First-principles data

CNNbV (#156) by LDA -> density of states within about 0.2 eV of the Fermi level 0.507 states/eV per atom, mean Fermi velocity 3.680 10⁵ m/s
β-lithium phosphate by HSE -> computed band gap 8.01 eV; vs measured: Li3PO4 (Pnma): optical gap = 8.37 eV (single crystal, 78 K, optical absorption edge at K = 100 cm-1)
lithium magnesium bromide (Li2MgBr4) (#65) by GGA-PBE -> density 3.48 g/cm³, energy above competing phases 17 meV/atom, cohesive energy 2.99 eV/atom
lithium scandium sulfide (LiScS2) (#141) by r²SCAN -> density 2.71 g/cm³, cohesive energy 4.88 eV/atom
thallium aluminum fluoride (TlAlF6) (#14) by r²SCAN+rVV10 -> volume 12.7 Å³/atom
ruthenium gallium germanide (Ru3Ga2Ge3) (#118) by r²SCAN -> density 9.25 g/cm³, cohesive energy 4.88 eV/atom
ClS4Sb3 (#4) by r²SCAN+rVV10 -> static permittivity 58.5
ordered GaAs0.75P0.25 (#215) by PBE+D3(BJ) -> shear modulus (Hill average) 45.88 GPa, Young's modulus (Hill average) 113.2 GPa, elastic constant C11 112.5 GPa, elastic constant C12 49.82 GPa, elastic constant C44 59.20 GPa
ordered Mg0.5Zn0.5O (#156) by GGA-PBEsol -> volume 11.9 Å³/atom
InAl2N3 (I-4m2) by GGA-PBEsol -> shear modulus (Hill average) 87.69 GPa, Young's modulus (Hill average) 225.9 GPa, elastic constant C11 329.8 GPa, elastic constant C12 61.16 GPa, elastic constant C13 146.1 GPa
half-Heusler BiNiTb by r²SCAN -> density 10.57 g/cm³, energy above competing phases -16 meV/atom
cesium nickel iron oxide (Cs2NiFeO4) (#8) by r²SCAN+rVV10 -> largest atomic moment 3.33 μB, magnetisation 0.16 T, lead of parallel spins over the best other order -528 meV per magnetic atom
lithium vanadium oxide (Li3V2O5) (#12) by r²SCAN -> largest atomic moment 1.30 μB, magnetisation 0.00 T, lead of parallel spins over the best other order -28 meV per magnetic atom
rubidium beryllium fluoride (RbBe2F5) (#150) by r²SCAN+rVV10 -> density 2.99 g/cm³, energy above competing phases 5 meV/atom, cohesive energy 5.09 eV/atom
rhombohedral lanthanum ferrite (#167), at 6 GPa by WC -> largest spin moment on one atom 3.474 μB; vs measured: LaFeO3 (orthorhombic perovskite, Pnma) at ambient pressure: ordered moment = 3.9 μB (for Fe)
niobium tetrabromide (#12) by r²SCAN+D4 -> volume 29.6 Å³/atom; vs measured: volume = 28.93 Å³/atom (298 K, diffraction)
sulvanite-type Cu3TaS4 (P-43m) by r²SCAN+rVV10 -> energy of formation -0.69 eV/atom
MoSi2-type HfPd2 by GGA-PBE -> shear modulus 39 GPa, Young's modulus 108 GPa
ZrSiC2 (R3m), +1.5% uniaxial strain along [0001] by GGA-PBEsol -> mean transverse strain -0.365 %
full-Heusler Fe2NbGa (Fm-3m), no spin by r²SCAN -> computed least direct gap 0.49 eV
rubidium beryllium phosphide (RbBeP) (#129) by r²SCAN+rVV10 -> energy of formation -0.46 eV/atom
gold(I) chloride (#67) by optB86b-vdW -> density 7.74 g/cm³, energy above competing phases 28 meV/atom; vs measured: AuCl (orthorhombic): density = 7.6 g/cm³ (298 K)
K2Na(BF4)3 (P213) by r²SCAN+rVV10 -> energy of formation -3.21 eV/atom
ClCs2N9Rb2 (#201) by r²SCAN -> energy of formation -0.46 eV/atom
Al2AsIn2Sb3 (#35) by HSE03 -> computed band gap 0.75 eV
iron nickel phosphide (FeNiP) (#189) by r²SCAN -> volume 11.2 Å³/atom
Co3F2NiO3 (#156) by r²SCAN+rVV10 -> volume 10.0 Å³/atom
CNb2Si3Zr3 (#193) by r²SCAN -> volume 16.1 Å³/atom
lanthanum chromium ruthenium oxide (La2CrRuO6) (#14) by r²SCAN -> largest atomic moment 2.36 μB, magnetisation 0.00 T, lead of parallel spins over the best other order -2.3 meV per magnetic atom
molybdenum disulfide, 2D slab, two layers, turned 180°, S over Mo by PBE+D3(BJ) -> binding energy of the two layers 0.502 J/m²
SeTe2Y (#63) by r²SCAN+rVV10 -> energy of formation -1.25 eV/atom
α-titanium (#194), at 12 GPa by RPBE -> volume 16.2 Å³/atom; vs measured: Ti (P63/mmc) at ambient pressure: volume = 17.66 Å³/atom (diffraction)